Simulation summary

BeCu₃S₄ (P4̄3m, No. 215)
functional: HSE06
calculated bandgap energy: 0.00 eV

Pd₃Cu₅ (Cmmm, No. 65), +2.4% uniaxial strain along [001]
functional: SCAN+rVV10
calculated bandgap energy: 0.00 eV

Mg₂GdLi (I4/mmm, No. 139)
functional: TASK
calculated bandgap energy: 0.00 eV

K₂HgSe₂ (C2/m, No. 12)
functional: HSE06
calculated bandgap energy: 2.62 eV

Mg₄Si₂O₇(NH₂)(OH) (Cm, No. 8)
functional: HSE06
calculated bandgap energy: 5.50 eV

rock-salt HgSe (Fm-3m)
functional: LDA
calculated bandgap energy: 0.00 eV
expt.: HgSe (F-43m): band gap = 0.0 eV (zero-gap material)

As₂SSe₂ (C2/m, No. 12)
functional: HSE06+D3(BJ)
calculated bandgap energy: 0.67 eV
expt.: As2SSe2 (amorphous): optical gap = 1.62 eV (298 K, photon energy where absorption coefficient is about 8 cm-1, optical transmission)

Be₄MnSe₅ (I4̄, No. 82)
functional: r2SCAN
calculated bandgap energy: 2.55 eV

KBe₂(BO₃)F₂ (R32, No. 155)
functional: GW (G0W0@r2SCAN)
calculated bandgap energy: 10.14 eV
expt.: optical gap = 8.45 eV (UV absorption edge)

U₂H₂BrCl₃ (P3m1, No. 156)
functional: HSE06
calculated bandgap energy: 2.37 eV

ZrTa₂Ti₃Sn₃ (Amm2, No. 38), on the lattice of Hf2ZrTi3Sn3
functional: HISS
calculated bandgap energy: 0.00 eV

calcite-type AlBO₃
functional: r2SCAN
calculated bandgap energy: 6.85 eV

LaTa₃O₉ (P2₁/m, No. 11)
functional: HSE06
calculated bandgap energy: 5.21 eV
expt.: LaTa3O9 (perovskite): band gap = 3.87 eV

CoScTe (F-43m)
functional: HSE06
calculated bandgap energy: 1.30 eV

ZrTiN₂ (P3m1, No. 156)
functional: LAK
calculated bandgap energy: 0.00 eV

Ba₅As₃ (C2/m, No. 12)
functional: HSE06
calculated bandgap energy: 0.00 eV